BaAu2 (P6/mmm)
functional: PET-OMAD-S (machine-learned potential)
average volume per atom: 27.2 Å³/atom
observed: volume 27.44 Å³/atom (diffraction)

Zr2Pd4ZnGa (P-3m1), 1 + 1 superlattice
functional: PET-OMAD-S (machine-learned potential)
average volume per atom: 16.7 Å³/atom

BaMgAgAu (R3m)
functional: DFT-r2SCAN
average volume per atom: 27.7 Å³/atom

CuGa15S16 (P3m1)
functional: HSE06+D3
average volume per atom: 20.8 Å³/atom

Sc4TiMnNi6 (P-3m1)
functional: DFT-PBEsol
average volume per atom: 14.0 Å³/atom

Cs3BiO4 (Imm2)
functional: DFT-HSE06
average volume per atom: 28.7 Å³/atom

KCeCuTe4 (P4/nmm)
functional: r2SCAN+rVV10
average volume per atom: 29.5 Å³/atom

Cs2Po (Fm-3m)
functional: r2SCAN+rVV10
average volume per atom: 61.5 Å³/atom

rutile NiF2 (P4_2/mnm)
functional: PBE+U
average volume per atom: 11.8 Å³/atom
observed: volume 11.11 Å³/atom (diffraction)

BiSbTe5 (Cm)
functional: rVV10
average volume per atom: 37.3 Å³/atom

TiZr3S6Se2 (R-3m)
functional: DFT-r2SCAN
average volume per atom: 23.5 Å³/atom

WMoSTeSe2 (Cm)
functional: rev-vdW-DF2
average volume per atom: 21.4 Å³/atom

Cd2Pb2SSe2Te (Amm2)
functional: DFT-r2SCAN
average volume per atom: 32.4 Å³/atom

AuGe5Se4 (I4/mmm)
functional: DFT-r2SCAN
average volume per atom: 21.3 Å³/atom

Sr2ZrGeO6 (I4/m)
functional: DFT-r2SCAN
average volume per atom: 12.4 Å³/atom

AlSiCN (P3m1)
functional: r2SCAN+rVV10
average volume per atom: 10.3 Å³/atom

BaFe4Ti2O11 (C2/c)
functional: r2SCAN+U
average volume per atom: 11.1 Å³/atom

B2 ScAg (Pm-3m)
functional: HSEsol
average volume per atom: 19.6 Å³/atom
observed: volume 19.86 Å³/atom (diffraction)

ScZn2 (P6/mmm)
functional: SevenNet-0 (machine-learned potential)
average volume per atom: 17.6 Å³/atom

Ti3TeS8 (R-3m)
functional: r2SCAN+rVV10
average volume per atom: 21.3 Å³/atom

α-Bi2O3 (P2_1/c), +1% uniaxial strain along [100]
functional: DFT-r2SCAN
average volume per atom: 16.6 Å³/atom
observed: unstrained Bi2O3 (P21/c): volume 16.47 Å³/atom (diffraction)

ICl3 (P-1)
functional: r2SCAN+rVV10
average volume per atom: 29.5 Å³/atom
observed: volume 30.47 Å³/atom (diffraction)

orthorhombic OsB2 (Pmmn)
functional: DFT-r2SCAN
average volume per atom: 9.2 Å³/atom
observed: volume 9.14 Å³/atom (diffraction)

Ge4SSe2Te (P2/m), at 4.5 GPa
functional: DFT-PBEsol
average volume per atom: 20.6 Å³/atom